First-principles data

When LiCaP in Pnma (temperature: 300) is calculated with self-consistent phonons (a learned potential corrected by r2SCAN, on DFT's structure as the potential relaxed it when warm), the SCPH phonon entropy S_ph(300 K) from an ML potential with an r²SCAN correction is 72.3 J/(mol K), the dynamical stabilization temperature (SCPH, r2SCAN-corrected potential) is 0.0 K and the σ^A (300 K, SCPH, r2SCAN-corrected MLIP, no zero-point motion) is 0.20.
We ran PET-OMat, harmonic, at constant volume, on a structure that the potential relaxed and DFT didn't on La3B2 in P4/mbm and found that its harmonic heat capacity at 298 K by a learned potential is 101.5 J/(mol K).
We ran PBEsol+DMFT on Sc4Ru3Co in #69 and found that its Sommerfeld constant is 15.728 mJ/(mol K²).
We ran DFT-r2SCAN on ScTi2Pd2In3 in #38 and found that its energy above hull (E_hull) is 33 meV per atom, its E_coh is 4.14 eV atom⁻¹, its electronic density of states at the Fermi level N(E_F) is 0.64 per eV per atom, its γ_band is 12.00 mJ/(mol K²) and its calculated density is 7.71 g/cc.
When Sr4RhTi3O12 in #12 is calculated with DFT-r2SCAN, the energy above hull (E_hull) is 3 meV per atom, the E_coh is 6.09 eV atom⁻¹, the electronic density of states at the Fermi level N(E_F) is 0.27 per eV per atom, the γ_band is 13.0 mJ/(mol K²) and the calculated density is 5.49 g/cc.
We ran r2SCAN+rVV10 on La4PdPtI2 in #10 and found that its energy above hull (E_hull) is 1 meV per atom, its E_coh is 5.00 eV atom⁻¹, its electronic density of states at the Fermi level N(E_F) is 0.88 per eV per atom, its γ_band is 16.56 mJ/(mol K²), its calculated density is 7.07 g/cc and its formation energy with SOC is -1.189 eV atom⁻¹.
When TiIr4Pt in #216 is calculated with PBEsol+DMFT, the Sommerfeld constant is 16.794 mJ/(mol K²).
We ran PBEsol+DMFT on Ti2PdNi3Al2 in #156 (+1% uniaxial strain along [1-100]) and found that its Sommerfeld constant is 17.672 mJ/(mol K²).
We ran r2SCAN+rVV10 on Rh2VTe6 in #12 and found that its energy above hull (E_hull) is 94 meV per atom, its E_coh is 3.92 eV atom⁻¹, its electronic density of states at the Fermi level N(E_F) is 0.38 per eV per atom, its γ_band is 8.19 mJ/(mol K²), its calculated density is 7.33 g/cc and its formation energy with SOC is -0.406 eV atom⁻¹.
When AuSn with Pb on 5 of 10 Sn sites is calculated with DFT-r2SCAN, the relative formation volume is 3.21 %, the enthalpy of formation from the elements is -0.1502 eV/atom and the energy relative to competing phases is -0.0179 eV/atom.
We ran PBEsol+DMFT on RhAl5 in #189 and found that its Sommerfeld constant is 8.238 mJ/(mol K²).
We ran DFT-r2SCAN on Co2SbTe3 in Pm and found that its energy above hull (E_hull) is 8 meV per atom, its E_coh is 3.30 eV atom⁻¹, its electronic density of states at the Fermi level N(E_F) is 0.31 per eV per atom, its γ_band is 4.44 mJ/(mol K²), its calculated density is 7.98 g/cc and its formation energy with SOC is -0.159 eV atom⁻¹.
When Ba4Ti3O10 in Fmm2 is calculated with DFT-r2SCAN, the heat capacity C_v at 50 K is 63 J/(mol K), the heat capacity C_v at 100 K is 160 J/(mol K), the heat capacity C_v at 200 K is 289 J/(mol K), the heat capacity C_v at 298 K is 347 J/(mol K), the heat capacity C_v at 600 K is 401 J/(mol K) and the heat capacity C_v at 1000 K is 415 J/(mol K).
When Hf3V2C4N in #160 is calculated with PBEsol+DMFT, the Sommerfeld constant is 8.07 mJ/(mol K²).
We ran DFT-r2SCAN on Sc2FeAuC in #123 and found that its energy above hull (E_hull) is 0.0 meV per atom, its E_coh is 5.36 eV atom⁻¹, its electronic density of states at the Fermi level N(E_F) is 0.30 per eV per atom, its γ_band is 3.55 mJ/(mol K²), its calculated density is 7.58 g/cc and its formation energy with SOC is -0.625 eV atom⁻¹.
When cubic antiperovskite Ba3SnN is calculated with r2SCAN+rVV10, the energy above hull (E_hull) is 68 meV per atom, the E_coh is 3.71 eV atom⁻¹, the electronic density of states at the Fermi level N(E_F) is 1.14 per eV per atom, the γ_band is 13.45 mJ/(mol K²), the calculated density is 5.44 g/cc and the formation energy with SOC is -0.732 eV atom⁻¹.
We ran DFT-r2SCAN on BaLaMn2S5 in #123 and found that its energy above hull (E_hull) is 19 meV per atom, its E_coh is 4.77 eV atom⁻¹, its electronic density of states at the Fermi level N(E_F) is 0.09 per eV per atom, its γ_band is 1.89 mJ/(mol K²) and its calculated density is 4.38 g/cc.
When AmZn5 in #191 is calculated with DFT-r2SCAN, the energy above hull (E_hull) is 0.0 meV per atom, the E_coh is 1.87 eV atom⁻¹, the electronic density of states at the Fermi level N(E_F) is 0.41 per eV per atom, the γ_band is 5.88 mJ/(mol K²), the calculated density is 9.14 g/cc and the formation energy with SOC is -0.263 eV atom⁻¹.
When LaBi in #225 is calculated with ab initio molecular dynamics (r2SCAN, at a learned potential's melting point), the AIMD enthalpy change on melting is 86.2 kJ/mol, the volume change on melting is 4.1 %, the mean atomic volume of the crystal at the computed melting point from first-principles molecular dynamics is 41.00 A^3/atom, the DFT-MD liquid density ρ_L at the computed T_m is 6.77 g/cc, the average atomic diffusion coefficient in the melt at the calculated melting point (AIMD) is 3.7 10⁻⁵ cm²/s and the AIMD density of states at the Fermi level of the liquid at the calculated melting point is 0.76 per eV and atom.
When Mo2TeSeS2 in #156 is calculated with r2SCAN+rVV10, the lattice vibrational entropy at 50 K is 12.0 J/(mol K), the lattice vibrational entropy at 100 K is 43.2 J/(mol K), the lattice vibrational entropy at 200 K is 109.2 J/(mol K), the lattice vibrational entropy at 298 K is 159.0 J/(mol K), the lattice vibrational entropy at 600 K is 257.4 J/(mol K) and the lattice vibrational entropy at 1000 K is 332.4 J/(mol K).
When Ca2NiCoO6 in I4/m is calculated with r2SCAN+U, the energy above hull (E_hull) is 114 meV per atom, the electronic density of states at the Fermi level N(E_F) is 0.17 per eV per atom, the γ_band is 4.0 mJ/(mol K²) and the calculated density is 4.70 g/cc.
We ran DFT-r2SCAN on Sc2Ni2Cu in C2/c and found that its energy above hull (E_hull) is 13 meV per atom, its E_coh is 4.64 eV atom⁻¹, its electronic density of states at the Fermi level N(E_F) is 0.60 per eV per atom, its γ_band is 7.10 mJ/(mol K²) and its calculated density is 5.93 g/cc.
We ran DFT-r2SCAN on YScCu2 in #123 and found that its energy above hull (E_hull) is 43 meV per atom, its E_coh is 4.20 eV atom⁻¹, its electronic density of states at the Fermi level N(E_F) is 0.57 per eV per atom, its γ_band is 5.40 mJ/(mol K²) and its calculated density is 5.74 g/cc.
When La3Ru2Cu in P4/mmm is calculated with DFT-r2SCAN, the energy above hull (E_hull) is 108 meV per atom, the E_coh is 4.86 eV atom⁻¹, the electronic density of states at the Fermi level N(E_F) is 0.40 per eV per atom, the γ_band is 5.70 mJ/(mol K²) and the calculated density is 8.20 g/cc.
We ran DFT-r2SCAN on BaZn2As2 in #164 and found that its heat capacity C_v at 50 K is 50.5 J/(mol K), its heat capacity C_v at 100 K is 93.5 J/(mol K), its heat capacity C_v at 200 K is 115.5 J/(mol K), its heat capacity C_v at 298 K is 120.5 J/(mol K), its heat capacity C_v at 600 K is 123.5 J/(mol K) and its heat capacity C_v at 1000 K is 124.5 J/(mol K).
We ran first-order quasi-harmonic phonons in HSE06 (with r2SCAN's k-mesh correction) on cristobalite-like BPO4 and found that its average linear thermal expansion coefficient at 300 K (HSE06) is 6.0 ppm/K, its average linear CTE (300–1000 K, HSE06) is 8.3 ppm/K, its average Grüneisen parameter at 300 K (HSE06) is 0.51, its HSE06 thermal pressure coefficient at 300 K is 1.01 MPa/K, its HSE06 bulk modulus (Reuss average) at 300 K is 55.9 GPa and its C_p(300 K) from HSE06 is 77.4 J/(mol K). In the lab, it shows a linear thermal expansion coefficient of 9 10⁻⁶/K (298 to 1273 K) and a bulk modulus of 56 GPa (powder, high-pressure X-ray diffraction).
When LaRh6Ga12 in #166 is calculated with DFT-r2SCAN, the energy above hull (E_hull) is 66 meV per atom, the E_coh is 4.33 eV atom⁻¹, the electronic density of states at the Fermi level N(E_F) is 0.26 per eV per atom, the γ_band is 11.8 mJ/(mol K²) and the calculated density is 8.36 g/cc.
When MgMnPt2 in P4/mmm is calculated with DFT-r2SCAN, the energy above hull (E_hull) is 24 meV per atom, the E_coh is 4.89 eV atom⁻¹, the electronic density of states at the Fermi level N(E_F) is 0.26 per eV per atom, the γ_band is 2.40 mJ/(mol K²), the calculated density is 12.87 g/cc and the formation energy with SOC is -0.781 eV atom⁻¹.
When V5RhIr4 in #123 is calculated with DFT-r2SCAN, the energy above hull (E_hull) is 49 meV per atom, the E_coh is 6.26 eV atom⁻¹, the electronic density of states at the Fermi level N(E_F) is 0.88 per eV per atom, the γ_band is 20.7 mJ/(mol K²), the calculated density is 13.67 g/cc and the cohesive energy including spin-orbit coupling is 5.92 eV atom⁻¹.
When NbAu in P4/mmm is calculated with PBEsol+DMFT, the Sommerfeld constant is 4.908 mJ/(mol K²).
When Cu7Ge in #225 is calculated with DFT-r2SCAN, the heat capacity C_v at 50 K is 54.4 J/(mol K), the heat capacity C_v at 100 K is 131.2 J/(mol K), the heat capacity C_v at 200 K is 177.6 J/(mol K), the heat capacity C_v at 298 K is 189.6 J/(mol K), the heat capacity C_v at 600 K is 196.8 J/(mol K) and the heat capacity C_v at 1000 K is 198.4 J/(mol K).
When Ba2InO4 in #139 is calculated with DFT-r2SCAN, the energy above hull (E_hull) is 64 meV per atom, the E_coh is 4.83 eV atom⁻¹, the electronic density of states at the Fermi level N(E_F) is 0.36 per eV per atom, the γ_band is 5.95 mJ/(mol K²) and the calculated density is 6.35 g/cc.